Computed values

- hexagonal Mg3NiIn3Ge2 (space group No. 189): r²SCAN real part of the dielectric constant at a wavelength of 633 nm -0.95, imaginary part of the dielectric function at 633 nm 36
- Mg2NiRh5B2 (space group P4/mbm), double counting: fixed, bands: r2scan, kelvin: 600: r2SCAN+DMFT at 600 K with a fixed double counting, paramagnetic gap in the paramagnetic DMFT spectral function 0.0 eV, maximum single-axis long-lived local moment of the paramagnetic phase from DMFT 0.47 Bohr magnetons, maximum instantaneous local moment along a single axis (DMFT) 1.15 Bohr magnetons
- monoclinic AgInAl4Se8 (space group No. 5): r2SCAN+rVV10 average volume per atom 25.2 Å^3/atom
- Y3BS2 (space group Fddd): r²SCAN Y 4d projected DOS at the Fermi level (states/eV per Y atom) 0.18, B 2p projected DOS at the Fermi level (states/eV per B atom) 0.50, S 3p projected DOS at the Fermi level (states/eV per S atom) 0.028
- SrIn2O4 (space group Pnma), +1.6% biaxial strain in the (001) plane: PBEsol static k value 15.9 [lab value: unstrained SrIn2O4 (Pnma): static permittivity 12.3 (polycrystal, 96.5% dense, microwave dielectric measurement)]
- LaPd5/O-terminated diamond(110) contact: r2SCAN with HSE06 band edges (remark: this method failed its lab check) barrier height ΦBn 3.75 eV, barrier height ΦBp 1.55 eV
- monoclinic Cu2ZnSiTe2Se2 (space group No. 5): HSE06 (remark: without LO-TO splitting) highest optical phonon frequency at Γ 398 1/cm
- cubic CsK3AuCl3 (space group No. 221), (111)-plane biaxial strain: +3%, cell clamped out of plane: PBEsol min. optical phonon freq. at Γ (imag. as negative) 23.85 1/cm, average high-frequency dielectric constant 2.651, orientationally averaged refractive index in the long-wavelength limit 1.628, Δn (ne − no) -0.003
- (VxMn1−x)2O5 (x = 0.625) (space group No. 59), random substitutional alloy: r2SCAN+rVV10 heat of formation -2.08 eV atom⁻¹
- cubic Pd7Ga (space group No. 225): GFN1-xTB (tight binding) min. optical phonon freq. at Γ (imag. as negative) 62.82 1/cm
- triclinic WO3 (space group P-1), interstitial H: r2SCAN with HSE06 band edges trap level Et − Ev (+/0) 2.96 eV, trap depth Ec − Et (+/0) 0.01 eV
- trigonal NbWSSe3 (space group No. 156), at 2 GPa: GFN1-xTB (tight binding) min. optical phonon freq. at Γ (imag. as negative) 20.43 1/cm
- tetragonal V2Cr3 (space group No. 139): r²SCAN average interband ε₂ between 800 and 2500 nm 24
- tetragonal La5SnTe4 (space group No. 87): r2SCAN+rVV10 hyperbolic bandwidth 0.00 eV, average interband ε₂ between 800 and 2500 nm 3.3
- cubic HfRuFeGe (space group No. 216), same cell size and shape as TiRuFeGe: HSE06 computed bandgap 1.33 eV
- tetragonal BaCaLa2Pt (space group No. 123): r²SCAN σ_abs/V for a small spherical nanoparticle in water at λ = 400–700 nm 31 μm²/μm³, σ_abs/V for a small spherical nanoparticle in water at λ = 700–1350 nm 7.4 μm²/μm³
- C6H8CdCl2N2 (space group P21/m), neutral Cl vacancy, site 2e at 0.11 0.25 0.85, Cl-rich: r2SCAN+rVV10 energy of formation 3.86 eV
- rock-salt NaBr: HSE06 optical dielectric constant 2.74, index of refraction 1.66, optical birefringence 0.000, optical reflectivity at photon energies below Eg 0.061, electronic polarisability 4.50 Å³ per formula unit [lab value: electronic permittivity 2.64, refractive index 1.613 (extrapolated to infinite wavelength)]
- Hg2Co3O8 (space group P-1): r2SCAN+U computed direct band gap 1.11 eV, computed Eg (with SOC) 0.88 eV
- Tl2Cd3Te4 (space group P-3m1): r2SCAN+rVV10 shear modulus of elasticity 12 GPa, Young's modulus (Y) 32 GPa
- orthorhombic Ba5(BO3)3(CN) (space group No. 20): r²SCAN electric field gradient (EFG) Vzz at carbon nuclei -8.15 ×10²¹ V/m², asymmetry parameter η of the C EFG tensor 0.05, electric field gradient (EFG) Vzz at nitrogen nuclei -8.98 ×10²¹ V/m², asymmetry parameter η of the N EFG tensor 0.07, absolute value of eQV_zz/h at the nitrogen nucleus 4.44 MHz, highest zero-field quadrupole resonance frequency of the N nuclei 3.41 MHz
- NaScTe2 (space group R-3m): r2SCAN+rVV10 average volume per atom 28.4 Å^3/atom
- rhombohedral Cs3Mo2N5 (space group No. 167), temperature: 300: r²SCAN lattice thermal conductivity along the most conductive direction at 300 K (BTE, r2SCAN) 1.23 W/mK, directionally averaged lattice thermal conductivity κl at 300 K for a monoisotopic composition (Peierls–Boltzmann equation, r2SCAN) 0.82 W/mK, four-phonon scattering fraction for heat-carrying modes at 300 K from the Boltzmann transport equation with r2SCAN 20.9 %, phonon mean free path at which the normalized cumulative κL reaches 0.5 (BTE with r2SCAN, T = 300 K) 1.8 nm, aa component of the lattice thermal conductivity tensor at 300 K (BTE with r2SCAN force constants) 0.62 W/mK, BTE-calculated b-direction phonon thermal conductivity κph at 300 K in r2SCAN 0.62 W/mK
- scheelite-type YVO4 (space group No. 88), +2.4% (100) biaxial strain: HSE06 computed minimum direct band gap 4.438 eV, strain energy Es 8.752 meV atom⁻¹, mean biaxial stress (tension positive) 4.946 GPa [lab value: unstrained YVO4 (I41/amd): band gap 3.7 eV (host lattice of activated phosphor)]
- monoclinic AsSe2 (space group No. 4): r2SCAN+rVV10 hull distance 21 meV atom⁻¹, atomisation energy per atom 2.91 eV atom⁻¹, ρ 5.03 g/cc
- VWB4 (space group Pmmm), -2% uniaxial strain along [100]: HISS+SOC average volume per atom 8.0 Å^3/atom
- monoclinic Ga2O3, Sn-on-Ga substitution next to a Ti-on-Ga substitution: r²SCAN trap level Et − Ev (2+/+) 2.61 eV
- K2CuAsBr6 (space group Fm-3m): HSE06 computed bandgap 0.92 eV
- Fm-3m Pt(110) on Fd-3m La2Zr2O7(110): r2SCAN+rVV10 minimum interfacial distance 2.03 Å, interface dipole Δ 2.00 eV
- monoclinic Zr5AsP3 (space group No. 8), interstitial He atom: r²SCAN He binding energy (one added atom) -1.42 eV, relaxation volume of one He interstitial 10.7 Å^3, change in total magnetic moment of the cell on adding one He atom 0.00 Bohr magnetons
- rhombohedral MgPt3(SO4)6 (space group No. 146): r²SCAN one-dimensional rms displacement of Mg atoms at 298 K 0.091 Å, one-dimensional rms displacement of Pt atoms at 298 K 0.077 Å, one-dimensional rms displacement of S atoms at 298 K 0.082 Å, one-dimensional rms displacement of O atoms at 298 K 0.114 Å
- hexagonal LiAcSi (space group No. 194): r²SCAN free-carrier plasma frequency 1.37 eV, √⟨v_F²⟩ 4.73 ×10⁵ m/s, electrical resistivity times electron MFP 128 ×10⁻¹⁶ Ω m², smallest intraband plasma frequency 1.32 eV, maximum plasma frequency 1.40 eV, ρλ product along the best axis 125 ×10⁻¹⁶ Ω m²